Simulation summary

| formula | space group | case | functional | calculated electronic band gap [eV] | experimental value |
|---|---|---|---|---|---|
| tetragonal Mn₅GePo₃ | #129 | - | hybrid DFT (HSE06) | 0.98 | - |
| orthorhombic barium indium oxide (Ba₂In₂O₅) | #25 | - | hybrid DFT (HSE06) | 1.66 | Ba2In2O5 (Ima2): optical gap 2.94 eV (at an unstated temperature, by diffuse reflectance spectroscopy, on a polycrystal) |
| orthorhombic MgAl₃ON₃ | #31 | - | DD-RSH-CAM | 5.64 | - |
| Na4BaBi2 | R-3m | - | hybrid DFT (HSE06) | 0.63 | - |
| chalcopyrite ZnSiAs₂ | - | - | hybrid DFT (HSE06) | 1.74 | band gap 1.74 eV |
| triclinic SiO₂ | #1 | - | DFT (LDA) | 5.66 | SiO2 (phase not stated): band gap 9.0 eV (indirect) |
| orthorhombic lanthanum indium germanide (La₂In₂Ge) | #63 | - | DFT (r2SCAN) | 0.00 | - |
| VPt | P4/mmm | +1% uniaxial strain along [001] | PBEsol+D3(BJ)-ATM | 0.00 | - |
| cubic Hf-Ir-Cu-Al compound HfIrCuAl | #216 | - | DFT (LDA) | 0.00 | - |
| hexagonal Ga₂TeS | #186 | +0.8% (0001) biaxial strain | HSE06+D3 | 1.50 | - |
| orthorhombic rubidium palladium oxide (Rb₃Pd₂O₄) | #63 | - | hybrid DFT (HSE06) | 0.59 | - |
| CuPtO3 | Cmmm | - | TPSS | 0.00 | - |
| trigonal B₃PAsSb | #156 | at 2 GPa | sX-LDA | 0.71 | - |
| In4Ga3Sb2As5 | R3m | - | HSE12+SOC | 0.16 | - |
| orthorhombic bismuth indium selenide (BiInSe) | #62 | - | hybrid DFT (HSE06) | 1.02 | - |
| Cd4MnTe5 | I-4 | - | hybrid DFT (HSE06) | 1.93 | Cd4MnTe5 (alloy, F-43m): band gap 1.72 eV (UV-visible-NIR absorption edge) |